First-principles data

At the r²SCAN level, MgRu2O6 [P4_2/mnm] shows a Mg phonon band center of 319 cm⁻¹, a Ru phonon band center of 259 cm⁻¹ and an O phonon band center of 461 cm⁻¹. At the r2SCAN+rVV10 level, fcc Cu (111)/rhombohedral Sb (0001) shows a W_sep of 1.41 J/m2, a minimum distance across the interface d_min of 2.67 angstrom and a contact potential difference Φ(film) − Φ(substrate) of 0.712 eV. At the HSE level, La3TiO4Cl5 [Pnma] shows a theoretical smallest direct gap of 5.13 eV and a theoretical energy gap including spin-orbit interaction of 5.11 eV. According to r²SCAN, a disordered solid solution of Cu2Cd0.25Mn0.75SiS4 [Pmn2_1] has a mixing enthalpy of 0.9 meV/atom, a ΔH_mix/[x(1 − x)] of 0.039 eV per shared site, a net spin moment ms of 0.00 μ_B/atom, a crystallographic density Dx of 3.94 g cm⁻³ and a volume in excess of the Vegard's law prediction of 0.0 %. In experiments on InF3 (R-3c), the volume is 15.19 Å³/atom (diffraction). According to BEEF-vdW, InF3 [R-3c] has a mean atomic volume of 15.9 Å³/atom. At the r2SCAN+U level, Li2Al2VO5 [P2/c] shows a bulk elastic modulus of 164 GPa. According to r²SCAN, La3RuSb [Pm-3m] has a minimum optical phonon frequency ω_min at the Γ point (imaginary modes negative) of 15.79 cm⁻¹. At the HSE level, Ni2PdGe [P4/mmm] shows a density of states within about 0.2 eV of the Fermi energy of 0.263 states/eV per atom and a mean carrier speed at the Fermi energy of 2.406 10⁵ m/s. At the r²SCAN level, ordered Cs0.5K0.5HI2 [I422] shows a minimum optical phonon frequency ω_min at the Γ point (imaginary modes negative) of 18.85 cm⁻¹. At the r2SCAN+U level, EuAu5 [P6/mmm] shows an average spin moment per Eu atom including induced moments of 7.17 μB. According to r²SCAN, FeSi-type osmium monosilicide [P2_13] (at 300 K) has a 50% thermal conductivity accumulation frequency at 100 nm grain size of 87 cm⁻¹ and a 90% thermal conductivity accumulation frequency at 100 nm grain size of 175 cm⁻¹. According to r²SCAN, MgZr6Sn [P-6m2] has an enthalpy of formation of -0.20 eV per atom.